First-principles data

[r2SCAN meta-GGA] amorphous In49Sn36Ga15 oxide (remark: a learned potential made the glass): εs = 17.167
[CHGNet 0.3.0 (machine-learned potential)] monoclinic CrLi₂Br₄ (C2/m), +0.8% biaxial strain in the (010) plane: atomic volume = 24.5 Å3/atom
[a dielectric-dependent hybrid + SOC] PbZrO3/Sr0.5Pb0.5ZrO3 on Ba0.5Pb0.5Zr0.5Sn0.5O3(001): valence band step from the second layer to the first layer = -0.021 eV, calculated bandgap of the first layer = 3.485 eV, calculated bandgap of the second layer = 4.340 eV
[HSE06 hybrid DFT] orthorhombic ZnCu₂GeSe₂S₂ (Fmm2): calculated Eg = 1.14 eV [measured: ZnCu2GeSe2S2 (alloy, I-4): band gap = 1.69 eV (film, external quantum efficiency edge)]
[mTASK] monoclinic MoCs₂O₂S₂ (C2/c): calculated Eg = 3.18 eV
[r²SCAN+D3(BJ)-ATM] tetragonal MgNbTi₂ (P4/mmm): formation energy = 0.10 eV per atom
[r2SCAN meta-GGA] rhombohedral FeTi₂P₃O₁₂ (R3̄c), (101̄4) surface, top layer O, then TiO: work function Φ = 4.60 eV
[r2SCAN meta-GGA] hexagonal Al₃CuIrNiZr₃ (P6̄): Ni quadrupolar coupling magnitude = 11.0 MHz, Ni NQR frequency ν_NQR (highest line) = 5.49 MHz, electric field gradient Vzz at Cu = 1.43 ×10²¹ V/m², (Vxx − Vyy)/Vzz at the Cu site = 0.00, Cu quadrupolar coupling magnitude = 7.63 MHz, Cu NQR frequency ν_NQR (highest line) = 3.81 MHz
[HSE06 with spin-orbit coupling where it matters, averaged at 300 K, over all directions] monoclinic Zr₄Hf₃ThTeS₂₃ (Pm), carriers: holes: HSE06 mean hole effective mass mh* = 0.54 m_0
[r²SCAN+rVV10 with HSE06 band edges] single-layer MoSe₂ on a W(111) electrode (remark: this method failed a lab check: a barrier's change between two contacts, against spectra): Schottky barrier height for electrons = 0.734 eV, Schottky barrier height for holes = 1.071 eV
[r2SCAN meta-GGA] tetragonal Ga₂NbTi (P4/mmm) (remark: metallic, and in good metals electrons carry most of the heat): electronic thermal conductivity κe at 300 K estimated using the Wiedemann-Franz law = 42 W/m-K, B/G = 2.15, longitudinal elastic wave velocity (vl) = 5.64 km s⁻¹, vt = 3.02 km s⁻¹, Debye velocity = 3.38 km s⁻¹, θD = 400 K, glass limit of κ_lat = 1.0 W/m-K
[PBEsol+DMFT at 600 K with a fixed double counting] hexagonal Mn3Sn (P63/mmc), double counting: fixed, kelvin: 600: relative DMFT spectral weight of the magnetic ions at the poorer gap edge (taken as 0 for no gap or a gap set by a wide band) = 0.00 %, average long-lived magnetic moment of the Mn atoms from DMFT = 3.50 Bohr magnetons
[r²SCAN + SOC] orthorhombic Rh₂MnAs (Immm): total spin magnetisation (μ₀M_spin) = 0.90 T
[r2SCAN meta-GGA] tetragonal Heusler GaMnPt₂: logarithmic volume derivative of the magnetic moment = 0.36, bulk modulus B = 190 GPa
[r²SCAN+rVV10] monolayer HfSe₃ stacked on monolayer ZrS₂: binding energy Eb = 15.17 meV Å⁻², d_int = 3.40 Å, potential step due to the interface dipole = -0.136 eV
[DFT (PBEsol)] monoclinic LuHOSe (P2₁/m): bulk modulus B = 71 GPa